Calculated properties

Calculations on alpha-O4Sr2V (#139) (+1% biaxial strain parallel to (001)) with PBEsol+DMFT yield an electronic heat capacity coefficient γ of 37.443 mJ/(mol K²).

Calculations on rhombohedral CNi3 with PBEsol+DMFT yield an electronic heat capacity coefficient γ of 8.272 mJ/(mol K²).

With PBEsol+DMFT, we obtain for NbTaW2 (#225) an electronic heat capacity coefficient γ of 6.500 mJ/(mol K²).

With PBEsol+DMFT, we obtain for a (0001) film of CoPd (parent-cubic {111} orientation, thickness of about 8 Å, with replacement of the outermost palladium by platinum) an electronic heat capacity coefficient γ of 47.86 mJ/(mol K²).

Calculations on infinite-layer SrCuO2 (P4/mmm) (+0.75% uniaxial strain along [100]) with PBEsol+DMFT yield an electronic heat capacity coefficient γ of 2.708 mJ/(mol K²).

With PBEsol+DMFT, we obtain for C2NbSi (#26) an electronic heat capacity coefficient γ of 3.888 mJ/(mol K²).

Calculations on Heusler AlCo2Nb with PBEsol+DMFT yield an electronic heat capacity coefficient γ of 27.368 mJ/(mol K²).

With PBEsol+DMFT, we obtain for the (010) surface of Zr2TiC2 (C2/m) (9.3 Å film) an electronic heat capacity coefficient γ of 6.040 mJ/(mol K²).

Calculations on the (10-10) BaInRh2 surface (#194) (12.0 Å thick film) with PBEsol+DMFT yield an electronic heat capacity coefficient γ of 10.404 mJ/(mol K²).

With PBEsol+DMFT, we obtain for the (100) surface of ZrTaCoSi2 (I-4m2) (3.8 Å film) an electronic heat capacity coefficient γ of 10.585 mJ/(mol K²).

Calculations on Co2HfS8Zr2 (#12) (in the Mn2HfZr2S8 lattice) with PBEsol+DMFT yield an electronic heat capacity coefficient γ of 51.90 mJ/(mol K²).

Calculations on AuNi6Pt (#123) (-1.5% biaxial strain parallel to (001)) with PBEsol+DMFT yield an electronic heat capacity coefficient γ of 97.12 mJ/(mol K²).

Calculations on 2H-Se2V (#194) with PBEsol+DMFT yield an electronic heat capacity coefficient γ of 15.609 mJ/(mol K²).

With PBEsol+DMFT, we obtain for 1T-NiTe2 (#164) an electronic heat capacity coefficient γ of 4.314 mJ/(mol K²). Measurements on NiTe2 (P-3m1) find a Sommerfeld coefficient of 4.59 mJ/(mol K²) (from the low-temperature heat capacity, on a single crystal).

Calculations on AlNi12P3 (#123) with PBEsol+DMFT yield an electronic heat capacity coefficient γ of 26.30 mJ/(mol K²).

With PBEsol+DMFT, we obtain for 1T-NbTe2 (at 2 GPa) an electronic heat capacity coefficient γ of 5.502 mJ/(mol K²). When NbTe2 (C2/m) at ambient pressure is measured, the Sommerfeld coefficient is 3 mJ/(mol K²).

Calculations on Ti6CuTe2 (P-62m) with PBEsol+DMFT yield an electronic heat capacity coefficient γ of 15.039 mJ/(mol K²).

With PBEsol+DMFT, we obtain for Ga2Ir4MgV (#123) an electronic heat capacity coefficient γ of 35.536 mJ/(mol K²).

With PBEsol+DMFT, we obtain for the (100) Co2Cu5 surface (#12) (8.2 Å thick film) an electronic heat capacity coefficient γ of 108.50 mJ/(mol K²).

With PBEsol+DMFT, we obtain for Y3CoTe (P21/m) an electronic heat capacity coefficient γ of 7.350 mJ/(mol K²).

Calculations on AlCo2Ga2Ir (#107) with PBEsol+DMFT yield an electronic heat capacity coefficient γ of 11.796 mJ/(mol K²).

With PBEsol+DMFT, we obtain for As2CV2 (#166) (under biaxial strain of +1.5% in the (0001) plane, other dimensions fixed) an electronic heat capacity coefficient γ of 9.440 mJ/(mol K²).

Calculations on Ag2Mg3Rh (#123) with PBEsol+DMFT yield an electronic heat capacity coefficient γ of 4.182 mJ/(mol K²).

With PBEsol+DMFT, we obtain for the (0001) Co2Se3 surface (#167) (5.2 Å thick film) an electronic heat capacity coefficient γ of 17.855 mJ/(mol K²).